DFT results

PBE run on orthorhombic W3BP2 (space group Cmcm) finished: ρ = 13.01 g/cm3, energy relative to competing phases = 100 meV per atom, cohesion energy = 6.70 eV per atom, total density of states (TDOS) at EF = 0.40 per eV per atom
HSE06, on the structure from r²SCAN, of the electrons alone, at long wavelengths run on tetragonal BeSiSb2 (space group P-4m2) finished: Δn (HSE06) = 0.044, n (HSE06) = 3.446
r²SCAN run on Li9Cr3N8 (space group Pmm2) finished: ρ = 2.82 g/cm3, energy relative to competing phases = 51 meV per atom, cohesion energy = 3.88 eV per atom
r²SCAN+U run on rhombohedral Ca2CoFeO6 (space group R-3) finished: largest local moment = 3.08 μ_B, μ0M = 0.77 T, magnetic energy difference ΔE = E_other − EFM (lowest-energy other order) = 23 meV per magnetic atom
r²SCAN run on orthorhombic La3SbO7 (space group Cmcm) finished: cell volume per atom = 15.0 Å³ per atom
HSE06@PBE run on (110)-oriented cubic ZnO surface (space group F-43m), 4.8 Å film finished: calculated electronic band gap = 3.17 eV [experiment: bulk ZnO (zinc blende, F-43m): band gap 3.27 eV]
r²SCAN run on tetragonal ThSiS (space group I4/mmm) finished: flat-surface solar absorptance = 53 %, visible light transmittance of a film 200 nm thick = 0.0 %, ωp,mid/ωp,max (principal values) = 1
r²SCAN run on WAlN2 (space group P3m1) finished: electronic DOS in a window of about ±0.2 eV centered on the Fermi energy = 0.650 states/eV per atom, avg. Fermi velocity vF = 2.417 10⁵ m/s, intraband plasma frequency ωp (isotropic average) = 3.415 eV, Drude ħω_p (ab-plane component) = 3.220 eV, Drude plasma frequency for light polarized along c = 3.776 eV, ρ × λ (directional average) = 11.84 10⁻¹⁶ Ω m²
r²SCAN+rVV10 run on Li2MnS3 (space group C2/m) finished: ρ = 2.92 g/cm3, cohesion energy = 3.82 eV per atom
r²SCAN run on tetragonal ZrCu (space group P4/nmm) finished: phonon-limited basal-plane resistivity at room temperature = 17.34 μΩ-cm, c-axis electron-phonon resistivity at room temperature = 24.47 μΩ-cm, electron-phonon mass enhancement parameter λ = 0.409, 300 K electron mean free path = 6.124 nm [experiment: ZrCu (amorphous): resistivity 178 μΩ cm (metallic glass)]
rev-vdW-DF2 run on orthorhombic SnO (space group Pnma) finished: cell volume per atom = 19.2 Å³ per atom [experiment: SnO (P4/nmm): volume 17.46 Å³/atom (diffraction)]
r²SCAN run on cubic Cs2KCeCl6 (space group Fm-3m) finished: ρ = 2.93 g/cm3, energy relative to competing phases = 20 meV per atom, cohesion energy = 3.86 eV per atom
PW91 run on monoclinic Mg2CdZnS4 (space group Pm) finished: calculated widest band gap in the vicinity of the Fermi level = 2.265 eV, calculated E_gap (HOMO-LUMO) = 2.265 eV
PBE run on rhombohedral TiSiC2 (space group R3m) finished: minimum optical phonon frequency ω_min at the Γ point (imaginary modes negative) = 169.7 cm^-1, average ε∞ = 13.10, orientationally averaged refractive index in the long-wavelength limit = 3.619
r²SCAN run on tetragonal LiMgSn4 (space group P4/mmm) finished: magnetic moment = 0.00 Bohr magnetons per atom
PBE0 run on cubic La6MgZr6F44 (space group F-43m) finished: cell volume per atom = 19.9 Å³ per atom
r²SCAN run on gray tin (Sn) finished: cell volume per atom = 35.4 Å³ per atom [experiment: volume 34.19 Å³/atom (diffraction)]
linear response in PBEsol run on WReB (space group Fmmm) finished: λ = 0.78
r²SCAN run on cubic Ca2PdH6 (space group Fm-3m) finished: ρ = 3.43 g/cm3, energy relative to competing phases = 122 meV per atom, cohesion energy = 2.92 eV per atom, total density of states (TDOS) at EF = 0.25 per eV per atom
r²SCAN+rVV10 run on monoclinic BaZn2Cl6 (space group P2) finished: heat of formation = -1.93 eV per atom
HSE06 run on LiAlCl4 (space group Pc) finished: calculated direct band gap = 7.26 eV
PBE+D3(BJ) run on monoclinic MoSSe (space group C2/m), two-dimensional crystal, 1 layer finished: cleaving energy = 0.53 J m-2
r²SCAN run on rhombohedral YNb4N5 (space group R-3m) finished: ρ = 7.87 g/cm3, energy relative to competing phases = 56 meV per atom, cohesion energy = 6.78 eV per atom, total density of states (TDOS) at EF = 0.13 per eV per atom
r²SCAN+U run on tetragonal CoTiAs2O6 (space group P4_2/n) finished: heat of formation = -1.86 eV per atom